Calculated properties

chalcopyrite-type ZGP was studied in an independent-particle absorption spectrum (r²SCAN, shifted to HSE06's gap), where its calculated height of the onset of absorption above the band gap equals 0.56 eV, its birefringence at 589 nm equals 0.047 and its refractive index at 589 nm equals 3.58. As measured, it has a size of the birefringence of 0.039 (single crystal, positive (ne > no)) and a refractive index of 3.09 (chalcopyrite).

RbLiDy₂O₄ (space group #63) was studied in DFT (r2SCAN), where its electron mass (along a) equals 0.42 m_e, its electron mass (along b) equals 0.96 m_e and its electron mass (along c) equals 1.5 m_e.

TiRuRhGa (space group #216) was studied in DFT (r2SCAN), where its plasma frequency equals 1.11 eV, its rms Fermi velocity equals 3.03 ×10⁵ m/s and its resistivity times mean free path equals 138 ×10⁻¹⁶ Ω m².

Cs₂Ni₃Te₄ (space group #69) was studied in r²SCAN+rVV10 shifted to the HSE06 gap, where its calculated onset above band gap equals 0.62 eV, its onset of direct absorption at 10 per μm equals 2.24 eV, its direct absorption at 589 nm equals 2.4 per μm and its efficiency of an ideal solar cell 0.5 μm thick by direct absorption equals 16.2 %.

Within r²SCAN+rVV10, RbLiAl₂Cl₈ (space group #148) is found to have a quadrupole coupling size (Li) of 0.0083 MHz, a highest NQR line (Li) of 0.0041 MHz, a field gradient Vzz (Al) of 0.084 ×10²¹ V/m², a field gradient's asymmetry (Al) of 0.00, a quadrupole coupling size (Al) of 0.298 MHz and a highest NQR line (Al) of 0.089 MHz.

Within r²SCAN+rVV10, C₁₀H₈O₆Zn (space group #15) is found to have an electrons per atom (filled shells, O 2p) of 4.6 and a band centre from the valence band top (filled shells, O 2p) of -4.10 eV.

Hf₂ZrSe₄Te₂ (space group #156) (under 2 GPa pressure) was studied in r²SCAN+rVV10, where its volume equals 25.7 Å³/atom.

Within r²SCAN+rVV10, U₂Se₃S (space group #12) is found to have a field gradient Vzz (S) of -1.18 ×10²¹ V/m², a field gradient's asymmetry (S) of 0.25, a quadrupole coupling size (S) of 1.97 MHz and a highest NQR line (S) of 0.996 MHz.

Within r²SCAN+rVV10, NaGa₅I₆ (space group #12) is found to have an energy above hull of 102 meV/atom, a cohesive energy of 2.55 eV/atom, a density of 4.58 g/cm³ and a formation energy with spin-orbit coupling of -0.454 eV/atom.

Within DFT (r2SCAN), iron dioxide (space group #102) (+0.8% uniaxial deformation along [100]) is found to have a net magnetic moment of 0.00 μB/atom.

Cu₂HgSnTe₃Se (space group #8) was studied in HSE06 + spin-orbit coupling, where its undoped conductivity over relaxation time (300 K) equals 0.037 ×10¹⁸ per Ω m s, its undoped conductivity over relaxation time (600 K) equals 0.52 ×10¹⁸ per Ω m s and its undoped conductivity over relaxation time (900 K) equals 1.6 ×10¹⁸ per Ω m s.

Within PET-MAD-S 1.6 (machine-learned potential), body-centered tetragonal niobium dioxide (space group #88) (under 1.5 GPa pressure) is found to have a volume of 11.6 Å³/atom. In the lab, NbO2 (I41/a) at ambient pressure shows a volume of 11.71 Å³/atom (diffraction).

Within DFT (r2SCAN), YTiF₆ (space group #225) is found to have a lattice constant a of 8.278 Å, a density of 2.936 g/cm³, a mean distance to the nearest neighbour of 1.991 Å and a shortest distance between two atoms of 1.965 Å.

the Na₇Cd₂ (101̄2) surface (space group #164) was studied in r²SCAN+rVV10, where its surface energy equals 0.34 J/m2.

Ba₂MgPt₄Ge₃ (space group #115) was studied in DFT (r2SCAN), where its formation energy equals -0.82 eV/atom.

Within r²SCAN + spin-orbit coupling, mobile holes (h⁺) in BaMgO₂ (space group #129) is found to have a highest power factor over relaxation time (300 K) of 59 ×10¹⁰ W/(m K² s), a highest power factor over relaxation time (600 K) of 97 ×10¹⁰ W/(m K² s) and a highest power factor over relaxation time (900 K) of 120 ×10¹⁰ W/(m K² s).

Within hybrid DFT (HSE06), Pd₂PtAu (space group #123) is found to have a volume of 15.6 Å³/atom.

Within r²SCAN with HSE06 band edges, a lanthanum monovacancy in La₂MgPtO₆ (space group #14) (in the growth limit that most favours this defect) (remark: further charges may be stable) is found to have a formation energy with Fermi level at valence band top (charge -2) of 5.73 eV and a formation energy with Fermi level at valence band top (charge -3) of 6.78 eV.

Within DFT (r2SCAN), HfTaMn (space group I4mm) is found to have a volume of 16.5 Å³/atom.

Within DFT (r2SCAN), YRu2Ga2 (space group I4/mmm) is found to have a width of hyperbolic range of 0.00 eV and a mean interband ε2 from 800 to 2500 nm of 31.

Within DFT (r2SCAN), Mn₄InC₂As (space group #187) is found to have a colour CIELAB (L*) of 78, a colour CIELAB (a*) of 2, a colour CIELAB (b*) of 1 and a colour CIELAB (C*) of 2.

Within DFT (r2SCAN), Ba₂Cu₃F₁₀ (space group #12) is found to have a gap slope with pressure of 23.4 meV/GPa, a calculated gap slope with log volume of -1.57 eV, a calculated least direct gap slope with log volume of -1.52 eV, a log moment slope with log volume of 0.02 and a hydrostatic bulk modulus of 67.2 GPa.

Within PET-OMat-S (machine-learned potential), CoAl₄As₄Se (space group #160) is found to have a lowest optical phonon at the zone centre (negative if imaginary) of 44.03 cm⁻¹.

Within PBEsol + spin-orbit coupling, IrGe (space group #62) is found to have a plasma energy (a) of 3.3 eV, a plasma energy (b) of 5.8 eV and a plasma energy (c) of 4.1 eV.

Within G0W0@r²SCAN, with spin-orbit coupling where it matters, at 300 K, tetragonal hafnium dioxide is found to have a density-of-states mass of the holes by G0W0 of 6.11 mₑ.

Within DFT (r2SCAN), the AgCd₃ (0 1 0) surface (space group #59) is found to have a surface energy of 0.67 J/m2.

calcium gallate (space group #227) (temp. 300 K) was studied in DFT (r2SCAN), where its lattice thermal conductivity equals 6.5 W/(m K), its isotopically pure lattice thermal conductivity equals 6.5 W/(m K), its lattice thermal conductivity in 100 nm grains equals 4.5 W/(m K), its lattice thermal diffusivity equals 2.3 mm²/s, its isochoric heat capacity equals 2.76 MJ/(m³ K) and its heat capacity weighted anharmonic linewidth percent of frequency equals 4.8.

CaInP (space group #129) was studied in r²SCAN+rVV10, where its quadrupole coupling size (In) equals 430 MHz, its highest NQR line (In) equals 71.7 MHz, its field gradient Vzz (P) equals 4.48 ×10²¹ V/m² and its field gradient's asymmetry (P) equals 0.00.

Within r²SCAN+D3(BJ), Cd substituting for Sb in Cu3SbS4 (space group Pmn21) (1 in 4) is found to have a density of states within about 0.4 eV of the Fermi level of 0.419 states/eV per atom.

Within r²SCAN shifted to the HSE06 gap, Ba₂Sb₂O₇ (space group #74) is found to have a refractive index at 589 nm (along a) of 1.97, a refractive index at 589 nm (along b) of 1.96 and a refractive index at 589 nm (along c) of 1.98.

Ca₃GaSb₃ (space group #64) was studied in r²SCAN+rVV10, where its mean Bader basin volume (Ca) equals 15.5 Å³, its mean Bader basin volume (Ga) equals 18.4 Å³ and its mean Bader basin volume (Sb) equals 48.1 Å³.

Within DFT (r2SCAN), sodalite-type Na₄Ga₃Ge₃O₁₂Cl is found to have a largest shear thickness coupling k2 of 2.4 %, a largest clamped film e31f of 0.19 C/m² and a largest harvesting figure of 0.74 GPa.